Reported measurements

composition, source, unit-cell volume [Å³]
"NiTe2 (melonite, P-3m1, 3 atoms per cell)", measured, 67.32
"YNi3Al9 (R32, hexagonal axes, Z = 6, single crystal, single-crystal X-ray diffraction)", measured, 1262
"Hf2AlC (P63/mmc, 8 atoms per cell)", measured, 133.5
"BH3Pb7C3O16 (P63mc, 60 atoms per cell, 298 K, diffraction)", measured, 852.8
"MnFeAs (P-62m, Z = 3, diffraction)", measured, 120.4
"CeSO (P4/nmm, 6 atoms per cell, synchrotron powder XRD)", measured, 97.4
"TmBRh3 (Pm-3m, Z = 1, diffraction)", measured, 71.22
"Tb2O3 (I213, Z = 16, diffraction)", measured, 1225
"LuAlB4 (Pbam, 24 atoms per cell, 299 K, diffraction)", measured, 237.2
"LiV6O13 (C2/m, 80 atoms per cell, 293 K, diffraction)", measured, 897.3
"Zn3As2 (P42/nmc, Z = 8, diffraction)", measured, 813.3